Simulation summary

compound & symmetry & case & method & volume [Å³ per atom] & measured \\
\hline
Ta1 W5 & No. 65 & - & r²SCAN & 16.2 & - \\
Mg4 Se5 Zn1 & No. 119 & - & r²SCAN & 25.6 & - \\
Ge1 Ti1 W1 & No. 129 & - & r²SCAN & 16.2 & - \\
Ru4Al3Ge & Pmmm & - & GGA-PBEsol & 13.2 & - \\
Cu4 Mn1 Se4 & No. 121 & - & HSEsol & 19.1 & - \\
Ga1 K1 O7 P2 & No. 14 & - & r²SCAN & 12.9 & - \\
carbon tetraiodide & No. 121 & +1.6% strain applied along the [110] axis & PET-MAD-S 1.6+D3(BJ) (machine-learned potential) & 37.0 & - \\
calcite-type InBO3 & R-3c & - & r²SCANh & 10.4 & volume 10.36 Å³/atom (296 K, diffraction) \\